barium magnesium hydride (BaMgH4) (space group Cmcm, #63) by HSE06 => volume 13.4 Å³/atom
cesium scandium indium bromide (Cs2ScInBr6) (space group Fm-3m, #225) by an optimally tuned hybrid with spin-orbit coupling => computed band gap 4.30 eV
L21 Cu2MnIn by r2SCAN => magnetic moment 1.00 μB/atom [observed: saturation moment per atom = 1 μB (moment per Mn)]
K3AuO (potassium auride oxide) (space group Pm-3m, #221), P = 1.5 GPa by PBE => computed band gap 0.51 eV
K3Na2LiTeO6 (space group Cc, #9) by r2SCANh => formation energy -1.68 eV/atom
Ti2TaWN2 (space group P4mm) by PBE => density of states within about 0.2 eV of the Fermi level 0.841 states/eV per atom
potassium manganese bromide (K2MnBr6) (space group I4/m, #87) by r2SCAN => splitting of the conduction edge between the spins 0.00 eV
GaN (gallium nitride), P = 6 GPa by MACE-MPA-0 (machine-learned potential) => volume 11.3 Å³/atom [observed: GaN (P63mc) at ambient pressure: volume = 11.52 Å³/atom (diffraction)]
Cu (space group Fm-3m), +3% uniaxial strain along [111], other dimensions held by PBEsol => resistivity from phonons at 300 K (in the basal plane) 1.796 μΩ cm, resistivity from phonons at 300 K (along c) 1.897 μΩ cm, electron-phonon coupling constant λ 0.128, electrons' mean free path at 300 K 37.54 nm [observed: unstrained Cu (Fm-3m): resistivity = 1.724 μΩ cm (293 K), electron–phonon coupling constant = 0.13 (tunnelling); unstrained Cu (fcc, Fm-3m): resistivity = 1.67 μΩ cm (293 K)]
OsSbTe (space group P21/c) by r2SCAN => density 10.82 g/cm³, cohesive energy 4.44 eV/atom [observed: density = 10.96 g/cm³ (arsenopyrite type, 298 K, X-ray density)]
Na2Ge3O7 (space group Cmc21), gap: G0W0 by the Bethe-Salpeter equation (on r2SCAN's bands, from G0W0's gap) => computed photon energy of the first bright exciton (counted from G0W0's gap) 5.59 eV
ordered Hf0.5Ti0.5Si2(110) (space group F222, #22), 6.3 Å thin film by PBE (remark: doubtful: it includes the strain energy of another functional's geometry) => surface energy 2.11 J/m2
hcp Cd (space group P63/mmc) by WC => volume 20.7 Å³/atom [observed: volume = 21.59 Å³/atom (diffraction)]
CaHf(NH2)6 (space group P-1, #2) by r2SCAN+rVV10 => magnetic moment 0.00 μB/atom
CrAsO4 (chromium arsenate) (space group P-42_1m, #113) by PET-OMat, quasi-harmonic to first order (on a structure that the potential relaxed and DFT didn't) => mean linear thermal expansion at 300 K by a learned potential 7.3 10⁻⁶/K, mean linear thermal expansion from 300 to 1000 K by a learned potential 9.2 10⁻⁶/K, thermal expansion along a at 300 K by a learned potential 10.0 10⁻⁶/K, thermal expansion along b at 300 K by a learned potential 10.0 10⁻⁶/K, thermal expansion along c at 300 K by a learned potential 1.7 10⁻⁶/K
monoclinic aluminum niobate by HSE06 => computed least direct gap 5.35 eV
MoGeSi (space group Fdd2, #43) by PBEsol => formation energy -0.31 eV/atom
sodium indium aluminum fluoride (Na3InAl2F12) (space group C2, #5) by r2SCAN => magnetic moment 0.00 μB/atom
(CNCl)4(C2Cl6) (space group P-1, #2) by r2SCAN+rVV10 => formation energy 0.08 eV/atom
Ir-Cd compound IrCd4 (space group Im-3m, #229) by r2SCAN => formation energy -0.04 eV/atom
KIO3 (space group P212121) by HSE06 => computed least direct gap 4.31 eV [observed: KIO3 (P1): optical gap = 4.02 eV (single crystal, 298 K, optical absorption edge)]
Gd2S3 (gadolinium sesquisulfide) (space group Pnma, #62) by r2SCAN => largest atomic moment 6.98 μB, magnetisation 0.00 T, lead of parallel spins over the best other order -4 meV per magnetic atom
BaSe (barium selenide) (space group Cmcm, #63) by the Wannier-Mott model (on r2SCAN's masses and permittivity) => computed binding energy of the exciton that the optical gap counts 0.10 eV
Ti-Mo-Ga compound Ti2MoGa (space group Fm-3m, #225) by PBEsol => logarithmic mean energy of the phonons that couple 20.7 meV, product of λ and the phonons' mean square energy 195 meV²
NaAlF4 (sodium tetrafluoroaluminate) (space group C2, #5) by r2SCAN, of the electrons alone, at long wavelengths => refractive index 1.313, birefringence 0.011
Na3Li4Cu2Br11 (space group P-1) by r2SCAN => density 3.56 g/cm³, energy above competing phases 47 meV/atom, cohesive energy 2.92 eV/atom
magnesium platinum silicide (MgPtSi) (space group F-43m, #216) by r2SCAN => volume 17.4 Å³/atom
rock-salt lanthanum monosulfide (space group Fm-3m, #225), ε_biax = -0.8% in the (001) plane by PBEsol => lowest optical phonon at the zone centre (negative if imaginary) 265.8 cm⁻¹, resistivity from phonons at 300 K (in the basal plane) 13.43 μΩ cm, resistivity from phonons at 300 K (along c) 14.38 μΩ cm, electron-phonon coupling constant λ 0.359, electrons' mean free path at 300 K 8.382 nm [observed: unstrained LaS (Fm-3m): resistivity = 25 μΩ cm (295 K); unstrained LaS (NaCl type, Fm-3m): resistivity = 30 μΩ cm]
ordered PdGe0.5Si0.5 (space group Pmc2_1, #26) by LDA (remark: doubtful: it includes the strain energy of another functional's geometry) => formation energy -0.53 eV/atom
indium gallium yttrium nitride (In2GaYN4) (space group Pm, #6), ε_[001] = +1%, uniaxial by HSE06@PBE => computed band gap 1.61 eV
Li–O in 8 nm of Ga21In15N36 by VASP (PBE) => level above the valence edge 0.1761 eV, log10 of the SRH lifetime -5.05 s, log10 of the internal quantum efficiency at 10 A/cm² 1.90 %
NaYS2 (sodium yttrium sulfide) (space group R-3m, #166), P = 2 GPa by PET-OMAD-S (machine-learned potential) => bulk modulus 56 GPa